When orthorhombic Ba<sub>2</sub>Ni<sub>2</sub>GeP (space group Pnma) is calculated with the learned potential PET-OMATPES, at its own relaxed structure and not DFT's, the V<sub>0</sub> (MLIP-relaxed structure) is 23.71 Å3/atom, the MLIP formation energy (MLIP-relaxed structures) is -0.815 eV per atom and the ML-potential decomposition energy (negative if stable, all structures relaxed with the same potential) is 1 meV atom⁻¹. We ran the learned potential PET-OMATPES, at its own relaxed structure and not DFT's on monoclinic LiMnF<sub>4</sub> (space group P2/c) and found that its V<sub>0</sub> (MLIP-relaxed structure) is 10.48 Å3/atom, its MLIP formation energy (MLIP-relaxed structures) is -2.994 eV per atom and its ML-potential decomposition energy (negative if stable, all structures relaxed with the same potential) is 14 meV atom⁻¹. When TbZrNiSb4 (space group Pmm2) is calculated with the learned potential PET-OMat, at its own relaxed structure and not DFT's, the V<sub>0</sub> (MLIP-relaxed structure) is 23.75 Å3/atom, the MLIP formation energy (MLIP-relaxed structures) is -0.608 eV per atom and the ML-potential decomposition energy (negative if stable, all structures relaxed with the same potential) is 37 meV atom⁻¹. When tetragonal ZrCu<sub>5</sub>Sb (space group P4/nmm) is calculated with the learned potential PET-MAD, at its own relaxed structure and not DFT's, the V<sub>0</sub> (MLIP-relaxed structure) is 14.71 Å3/atom, the MLIP formation energy (MLIP-relaxed structures) is -0.176 eV per atom and the ML-potential decomposition energy (negative if stable, all structures relaxed with the same potential) is 58 meV atom⁻¹. We ran the learned potential PET-MAD, at its own relaxed structure and not DFT's on rhombohedral Zr<sub>2</sub>CP (space group R-3m) and found that its V<sub>0</sub> (MLIP-relaxed structure) is 15.64 Å3/atom, its MLIP formation energy (MLIP-relaxed structures) is -1.258 eV per atom and its ML-potential decomposition energy (negative if stable, all structures relaxed with the same potential) is 39 meV atom⁻¹. We ran the learned potential PET-MAD, at its own relaxed structure and not DFT's on Rh3InAs (space group P-6m2) and found that its V<sub>0</sub> (MLIP-relaxed structure) is 16.71 Å3/atom, its MLIP formation energy (MLIP-relaxed structures) is -0.236 eV per atom and its ML-potential decomposition energy (negative if stable, all structures relaxed with the same potential) is 276 meV atom⁻¹. We ran the learned potential PET-MAD, at its own relaxed structure and not DFT's on Th2O2Te (space group I4/mmm) and found that its V<sub>0</sub> (MLIP-relaxed structure) is 20.17 Å3/atom, its MLIP formation energy (MLIP-relaxed structures) is -3.035 eV per atom and its ML-potential decomposition energy (negative if stable, all structures relaxed with the same potential) is -17 meV atom⁻¹. We ran the learned potential PET-MAD, at its own relaxed structure and not DFT's on hexagonal Ba<sub>3</sub>ThZr<sub>2</sub>O<sub>9</sub> (space group P6<sub>3</sub>/mmc) and found that its V<sub>0</sub> (MLIP-relaxed structure) is 17.07 Å3/atom, its MLIP formation energy (MLIP-relaxed structures) is -3.544 eV per atom and its ML-potential decomposition energy (negative if stable, all structures relaxed with the same potential) is 84 meV atom⁻¹. We ran the learned potential PET-OMATPES, at its own relaxed structure and not DFT's on hexagonal CrBN<sub>3</sub> (space group P6<sub>3</sub>mc) and found that its V<sub>0</sub> (MLIP-relaxed structure) is 7.04 Å3/atom, its MLIP formation energy (MLIP-relaxed structures) is -0.623 eV per atom and its ML-potential decomposition energy (negative if stable, all structures relaxed with the same potential) is 268 meV atom⁻¹. When NaAsTe2 (space group R-3m) is calculated with the learned potential PET-MAD, at its own relaxed structure and not DFT's, the V<sub>0</sub> (MLIP-relaxed structure) is 28.61 Å3/atom, the MLIP formation energy (MLIP-relaxed structures) is -0.427 eV per atom and the ML-potential decomposition energy (negative if stable, all structures relaxed with the same potential) is 44 meV atom⁻¹. We ran the learned potential PET-MAD, at its own relaxed structure and not DFT's on NaAcRh4 (space group F-43m) and found that its V<sub>0</sub> (MLIP-relaxed structure) is 18.39 Å3/atom, its MLIP formation energy (MLIP-relaxed structures) is -0.248 eV per atom and its ML-potential decomposition energy (negative if stable, all structures relaxed with the same potential) is 51 meV atom⁻¹. When rhombohedral MgTaN<sub>2</sub> (space group R-3m) is calculated with the learned potential PET-MAD, at its own relaxed structure and not DFT's, the V<sub>0</sub> (MLIP-relaxed structure) is 10.44 Å3/atom, the MLIP formation energy (MLIP-relaxed structures) is -1.283 eV per atom and the ML-potential decomposition energy (negative if stable, all structures relaxed with the same potential) is 88 meV atom⁻¹. When tetragonal Th<sub>2</sub>Sb<sub>2</sub>AsS (space group P4mm) is calculated with the learned potential PET-MAD, at its own relaxed structure and not DFT's, the V<sub>0</sub> (MLIP-relaxed structure) is 25.65 Å3/atom, the MLIP formation energy (MLIP-relaxed structures) is -1.403 eV per atom and the ML-potential decomposition energy (negative if stable, all structures relaxed with the same potential) is -1 meV atom⁻¹. When rhombohedral NaSb<sub>3</sub>F<sub>10</sub> (space group R3) is calculated with the learned potential PET-MAD, at its own relaxed structure and not DFT's, the V<sub>0</sub> (MLIP-relaxed structure) is 21.61 Å3/atom, the MLIP formation energy (MLIP-relaxed structures) is -2.522 eV per atom and the ML-potential decomposition energy (negative if stable, all structures relaxed with the same potential) is 60 meV atom⁻¹. Measurements on NaSb3F10 (P63) find a volume of 16.14 Å³/atom (diffraction).